Computed values

Crystal & Space group & System & expt. & Theory & Remark & Result \\
\hline
Nb$_4$MoRh$_5$ & Pmmm & - & - & r²SCAN & - & elastic constant (C44) 118 GPa; elastic constant (C55) 31.1 GPa; elastic constant (C66) 118 GPa \\
Pb3O2(SO4) & Cmcm & - & - & HSE & - & calculated least direct gap 3.91 eV; calculated band gap with spin-orbit coupling 3.67 eV; calculated least direct gap with spin-orbit coupling 3.72 eV \\
LaYCo & P2$_1$/m & - & - & r²SCAN & - & field gradient Vzz (La) -7.54 ×10²¹ V/m²; field gradient's asymmetry (La) 0.03; quadrupole coupling size (La) 37.5 MHz; highest NQR line (La) 8.04 MHz; field gradient Vzz (Y) 3.18 ×10²¹ V/m²; field gradient's asymmetry (Y) 0.61 \\
BaMn$_2$Ge$_2$ & I4/mmm & - & - & r²SCAN & - & bulk modulus 57 GPa \\
Hf4InAl & P-6m2 & - & - & HSE & - & volume 21 Å³ per atom \\
Pt4NiCu4 & - & (001) film, about 7 Å thick (on the ordered crystal's own axes), with Ag for the outermost Cu & - & HSE & - & work function 4.8 eV \\
MgSn(BO$_3$)$_2$ & R$\bar{3}$ & Al$_{Sn}$ & - & r2SCAN with HSE06 band edges & further charges may be stable & emission width at 300 K (electron capture at charge 0) 0.88 eV \\
LaCuSe$_2$ & P2$_1$/c & - & - & r2SCAN+rVV10 & - & bulk modulus 70 GPa \\
BaSeO$_3$ & Pnma & - & BaSeO3 (P21/m): formation enthalpy -1041 kJ/mol & r²SCAN & - & formation energy -2.1 eV per atom \\
Ag$_5$Ge$_2$O$_6$ & P$\bar{3}$1m & - & - & r²SCAN & - & nearest neighbours (Ge–O) 1.94 Å; nearest neighbours (Ag–O) 2.29 Å \\
SnGe$_2$O$_4$ & P4$_2$/mbc & - & - & r²SCAN & - & gap slope with pressure 26.4 meV/GPa; calculated gap slope with log volume -1.92 eV; calculated least direct gap slope with log volume -2.40 eV; hydrostatic bulk modulus 72.5 GPa \\
polar orthorhombic HfO$_2$ & - & V$_{Hf}$ migration, q = -4 & - & r²SCAN & not checked against measurements & migration barrier (one hop, over the shortest distance, 3.41 Å) 2.83 eV \\